{"formula": "Fe4USi4", "sg": "I4/m", "xc": "DFT-PBEsol", "remark": "not the ground state", "spin polarisation near the Fermi level [%]": 45.99}
{"formula": "MnRu4FeGa2", "sg": "P4/mmm", "case": "Si substituting for Ga (site 1 of 2), 1 in 8", "xc": "DFT-r2SCAN", "remark": "doubtful: the average over energy may be far from the value at the Fermi level itself, and can even change the other way", "spin polarisation near the Fermi level [%]": 64.59}
{"formula": "D03 GaFe3", "sg": "Fm-3m", "case": "under +6.75% shear between [001] and [110]", "xc": "DFT-HSE06", "remark": "doubtful: the cells may be in different spin or electronic states, so their differences needn't come from the stated change", "spin polarisation near the Fermi level [%]": -27.01, "largest spin moment on one atom [μB]": 3.058, "energy relative to the unstrained cell [meV/atom]": 4.442, "shear stress [GPa]": 3.639, "expt.": "unstrained GaFe3 (Fm-3m): ordered moment 2.5 μB (for Fe)"}
{"formula": "TiHfBr3Cl3", "sg": "P31m", "case": "m/n superlattice, m = 1, n = 1", "xc": "DFT (LDA)", "remark": "doubtful: the k-mesh, or the interpolation on it, may be too coarse", "spin polarisation near the Fermi level [%]": 49.68, "largest spin moment on one atom [μB]": 0.517}